With r2SCAN+U, we obtain for copper nickel manganese oxide (CuNiMnO4) (No. 74) a volume of 10 Å³ per atom. Experimentally, YRh3B (Pm-3m) has a volume of 14.44 Å³/atom (diffraction). Calculations on perovskite-type YRh3B (No. 221) with r²SCAN yield a volume of 15 Å³ per atom. With diffusion Monte Carlo on cohesion (with LDA's fixed nodes, against r2SCAN), we obtain for Na2BaSiS4 (I-42m) a diffusion Monte Carlo correction to the cohesive energy of 0.02 eV per atom. Calculations on C4H4N6O4 (P21/c) with r2SCAN+rVV10 yield a formation energy of -0.2 eV per atom. Calculations on hafnium oxide (Hf3O) (No. 167) with PBEsol yield a modulus of rigidity of 83 GPa and an E of 212 GPa. With r2SCAN+D4, we obtain for the (0 0 1) face of Ag2SO3 (No. 14) (9.4 Å thick) a γ_surf of 0.5 J m-2. Calculations on intermetallic TiIrPdGa (No. 119) with r²SCAN yield a principal EFG component Vzz at the Ti site of -1.14 ×10²¹ V/m², a η of the EFG at Ti of 0.00, a magnitude of the Ti quadrupole coupling constant of 6.78 MHz, a maximum titanium nuclear quadrupole resonance (NQR) frequency of 1.45 MHz and a η of the EFG at Pd of 0.00. With r2SCAN+rVV10, we obtain for the (1 1 0) face of YbPo (No. 225) (YbPo termination above YbPo) a work function of 3.1 eV. With r²SCAN, we obtain for barium zinc platinum telluride (BaZnPtTe3) (No. 31) a density of 7.20 g cm⁻³, a decomposition energy ΔEd (compound minus competing phases) of 139 meV per atom and a cohesive energy of 3.57 eV per atom. With PET-OMat-S+D3(BJ) (machine-learned potential), we obtain for Sr6SbAs2Br3 (No. 12) a G_VRH of 17.41 GPa, a Hill-averaged Young's modulus of 43.15 GPa, a highest phonon frequency at q = 0 for the cell used in the calculation of 164.0 1/cm, an excess enthalpy over a mechanical mixture of R-3m Sr2SbBr and R-3m Sr2AsBr of 4.029 meV per atom, a polycrystalline Poisson's ratio ν (Hill average) of 0.239 and a polycrystalline longitudinal sound velocity of 3.440 km/s. Calculations on Ba4Li3AgP4 (Imm2) with HSE06 yield a volume of 26 Å³ per atom. With r²SCAN, we obtain for Sr2Cu4GeSb3 (No. 115) a magnitude of the Ge quadrupole coupling constant of 80.4 MHz and a maximum germanium nuclear quadrupole resonance (NQR) frequency of 13.4 MHz. Calculations on Tl3Y(PO4)2 (No. 164) with HSE06 yield a theoretical minimum direct energy gap of 4.68 eV, a theoretical band gap with SOC of 4.36 eV and a theoretical minimum direct band gap with spin-orbit coupling of 4.46 eV. With r²SCAN, we obtain for Sr3WO6 (R-3) a mean Sr on-site force constant of 137 N/m, a mean W on-site force constant of 574 N/m and a mean O on-site force constant of 185 N/m. Calculations on Si2CN4 (No. 41) ((010) in-plane biaxial strain of -4.5%, no out-of-plane cell relaxation) with GFN1-xTB (tight binding) yield a conduction-band effective mass of 1.63 m_0. With r2SCAN+U, we obtain for actinium plutonium oxide (Ac2PuO6) (No. 58) a formation energy of -3.3 eV per atom. With r²SCAN, we obtain for AgGaAl2 (R-3m) a bandwidth of hyperbolic dispersion of 0.00 eV and a mean imaginary part of the interband dielectric function from 800 to 2500 nm of 49. With PBEsol, we obtain for copper tin germanide (Cu6SnGe) (No. 187) a D(E) averaged from about 0.2 eV below to about 0.2 eV above EF of 0.271 states/eV per atom. Calculations on Cu2GeSSe2 (No. 36) with rSCAN yield a formation energy of -0.3 eV per atom. With r²SCAN, we obtain for intermetallic Ti4PdCu (No. 123) an elastic constant C11 of 238 GPa, an elastic constant C12 of 66.2 GPa, an elastic constant C13 of 125 GPa, an elastic constant C33 of 178 GPa, an elastic constant C44 of 84.7 GPa and an elastic constant C66 of 42.4 GPa. With r²SCAN, we obtain for scandium titanium tin carbide (Sc4Ti2Sn3C3) (No. 15) a DOS at EF with SOC of 0.33 per eV per atom. With r²SCAN, we obtain for strontium copper gold arsenide (Sr2Cu4AuAs3) (No. 115) a theoretical band gap Eg of 0.0 eV. Calculations on ZrCo2Ni4 (I4/mmm) with r²SCAN yield a d ln M/d ln V of 0.87 and a modulus of hydrostatic compression of 193 GPa. Calculations on a P-4m2 Si3Ge(110) [diamond structure (100)]/I-4 Cu2ZnSnSe4(100) stack with r2SCAN+rVV10 yield a d_min (film–substrate) of 2.23 angstrom and an interface dipole barrier of -0.94 eV.